DFT results

| Formula | Space group | System | expt. | Functional | Remark | Result |
|---|---|---|---|---|---|---|
| hexagonal Fe₆Ge₂Si | P-62m, No. 189 | - | - | r2SCAN meta-GGA | - | product of resistivity and electron mean free path along the least favourable axis 28.3 ×10⁻¹⁶ Ω m²; transport spin polarisation 69 % |
| interface between Ru(0001) and Ti-terminated Ti₂SC(0001) (211 MAX structure) | - | - | - | r2SCAN+rVV10 | - | separation work 5.29 J/m²; work of adhesion Wad (at most 2γ_metal) 5.29 J/m²; wetting angle θ 50.8 degrees; interfacial spacing d 2.28 angstrom |
| Sr5CdO6 | C2/m | - | - | r2SCAN meta-GGA | - | E_f -2.68 eV per atom |
| fcc Cu(110)/cubic La₂Hf₂O₇(110) interface | - | - | - | r2SCAN+rVV10 | - | shortest interatomic distance across the interface 1.91 angstrom; interface dipole barrier 1.59 eV |
| tetragonal Sn₆Au₄La | I-42m, No. 121 | - | - | r2SCAN meta-GGA | - | bare intraband plasma frequency ħω_p 2.73 eV; unscreened plasma energy (minimum over polarisation directions) 2.65 eV; lowest plasmon energy ħω_pl 11.59 eV; −Re(ε)/Im(ε) at a wavelength of 633 nm 0.32; solar absorptance at zero transmittance 33 %; T_lum (film thickness 10 nm) 15 % |
| monoclinic Mg₃TeSe₂ | Cc, No. 9 | - | - | r2SCAN+rVV10 | - | E_f -1.30 eV per atom |
| orthorhombic ScY₂N₃ | Immm, No. 71 | - | - | r2SCAN shifted to the HSE06 gap | - | refractive index in the long-wavelength limit 2.91; high-frequency relative permittivity 8.48; refractive index at 589 nm 3.17; zero-frequency electronic birefringence Δn(0) 0.028; birefringence (λ = 589 nm) 0.098; E_onset (direct absorption, α = 1/μm) 1.56 eV |
| rhombohedral VIn₃O₆ | R-3, No. 148 | - | - | r2SCAN+U | without LO-TO splitting | highest optical phonon frequency at Γ 663 cm⁻¹ |
| Cd5TeSe4 | P3m1 | - | - | the study of doping limits (r2SCAN+rVV10, against HSE06's band edges) | - | n-type Fermi-level limit below EC -0.65 eV; p-type doping limit relative to the valence band maximum -0.65 eV; lower of the n-type and p-type doping limits -0.65 eV |
| triclinic CuMoC₂O₄NH₅ | P-1, No. 2 | - | - | r2SCAN meta-GGA | - | calculated minimum direct energy gap 1.61 eV |
| Sr3Ta4O12F2 | R-3m | - | - | r2SCAN shifted to the HSE06 gap | - | refractive index in the long-wavelength limit 1.97; high-frequency relative permittivity 3.87; refractive index at 589 nm 2.01; zero-frequency electronic birefringence Δn(0) 0.057; birefringence (λ = 589 nm) 0.066; Abbe number Vd 30 |
| tetragonal CO₂ (carbon dioxide) | P4₂/mnm, No. 136 | - | CO2 (Pa-3): volume = 14.82 Å³/atom (150 K, diffraction) | MACE-MPA-0+D3(BJ) (machine-learned potential) | doubtful: it relaxed to a cell whose proportions differ from the given one's by over 8% | volume per atom 17.1 Å³ per atom |
| trigonal Mg₅SrSb₄ | P-3m1, No. 164 | at 300 K | - | r2SCAN+rVV10 | - | phononic part of the thermal conductivity 1.5 W/(m·K); lattice thermal conductivity κ_pure of isotopically pure material 1.5 W/(m·K); polycrystalline lattice thermal conductivity (100 nm grain size) 1.2 W/(m·K); lattice thermal diffusivity 1.1 mm²/s; CV per unit volume 1.41 MJ/(m³ K); heat-capacity-weighted anharmonic phonon linewidth as a percentage of frequency 4.0 |
| Sr2AcRuO6 | P21/c | 99Ru Mössbauer spectrum | - | r2SCAN meta-GGA | - | Ru IS vs. Ru metal 0.04 mm/s; Mössbauer quadrupole coupling of ruthenium 0.11 mm/s; EFG Vzz (Ru) 1.42 ×10²¹ V/m²; η of the EFG at Ru 0.99 |
| orthorhombic Sc₇Sb₂Te₂ | Imm2, No. 44 | - | - | r2SCAN meta-GGA | - | net magnetization 0.00 μB per atom |
| rhombohedral Sr₁₂P₆O | R-3, No. 148 | - | - | HSE06 hybrid DFT | - | calculated bandgap energy 0.00 eV |
| hexagonal AuBaGe | P6₃/mmc, No. 194 | - | - | r2SCAN meta-GGA | - | barium 5d density of states at the Fermi energy per eV per barium atom 0.49; gold 5d density of states at the Fermi energy per eV per gold atom 0.21; germanium 4s density of states at the Fermi energy per eV per germanium atom 0.030; germanium 4p density of states at the Fermi energy per eV per germanium atom 1.40 |
| tetragonal Sr₄GeP | P4/mmm, No. 123 | - | - | r2SCAN meta-GGA | - | strontium 4d density of states at the Fermi energy per eV per strontium atom 0.42; germanium 4s density of states at the Fermi energy per eV per germanium atom 0.031; germanium 4p density of states at the Fermi energy per eV per germanium atom 0.077; phosphorus 3p density of states at the Fermi energy per eV per phosphorus atom 0.033 |
| RbAgO2 | Cmcm | (100) surface, 4.6 Å film | - | DFT-LDA | - | surface EA 2.64 eV |
| Li4Cu3Cr3Sb2O16 | Cm | - | - | r2SCAN+U | - | density of states at the Fermi energy 0.10 per eV per atom |
| BaFeAsO | P4/nmm | - | - | r2SCAN meta-GGA | has imaginary modes; without LO-TO splitting | highest optical phonon frequency at Γ 406 cm⁻¹ |
| cubic ZnZr₃ | Pm-3n, No. 223 | - | - | r2SCAN meta-GGA | - | EFG Vzz (Zr) 13.3 ×10²¹ V/m²; η of the EFG at Zr 0.00; magnitude of CQ(Zr) 56.8 MHz; maximum zirconium nuclear quadrupole resonance (NQR) frequency 17.0 MHz; EFG Vzz (Zn) 0.00 ×10²¹ V/m² |
| trigonal BaBe₂P₂O₈ | P-3m1, No. 164 | - | - | r2SCAN meta-GGA | - | calculated bandgap energy 5.67 eV |
| Mg6ZnSe3Te4 | R3m | - | - | DFT (PBEsol) | - | volume per atom 29.4 Å³ per atom |
| Th2S3-type dititanium trioxide | Pnma, No. 62 | - | - | r2SCAN+U and HSE06 | - | vibrational frequency with the highest IR intensity 428 cm⁻¹; integrated IR intensity (strongest peak) 1589 km/mol; sum of IR intensities 5074 km/mol; max. polar LO freq. 694 cm⁻¹ |
| monoclinic BiNa₃O₄ | P2/c, No. 13 | - | - | r2SCAN meta-GGA | - | max. polar LO freq. 592 cm⁻¹ |
| Pmn21 Te2SO7(010) on Pnnm OsAs2(101) | - | - | - | r2SCAN+rVV10 with HSE06 band edges | - | VBO (Te₂SO₇ relative to OsAs₂) -4.02 eV; CBO (Te₂SO₇ relative to OsAs₂) -0.451 eV |
| orthorhombic CuBaH₃ | Cmc2₁, No. 36 | - | - | r2SCAN meta-GGA | - | average volume of barium atoms by Bader partitioning 27.2 Å^3; average volume of copper atoms by Bader partitioning 16.1 Å^3; average volume of hydrogen atoms by Bader partitioning 9.2 Å^3 |
| CaMg7 | Fm-3m | - | - | r2SCAN meta-GGA | - | E_f 0.04 eV per atom |
| SrIr5 | P6/mmm | - | - | PET-OMat-S (machine-learned potential) | without LO-TO splitting | highest optical phonon frequency at Γ 171 cm⁻¹ |
| rhombohedral HfCr₂MnS₆ | R3, No. 146 | - | - | r2SCAN meta-GGA | - | net magnetization 0.10 μB per atom |
| rock-salt lithium chloride | Fm-3m, No. 225 | - | shear modulus = 19.26 GPa (rock salt, 295 K, Hill average of single-crystal constants, ultrasonic pulse), Young's modulus = 47.97 GPa (NaCl structure, polycrystal, 298 K, Voigt-Reuss-Hill average of single-crystal constants, from single-crystal elastic constants) | r2SCAN meta-GGA | - | G 24 GPa; E-modulus 58 GPa |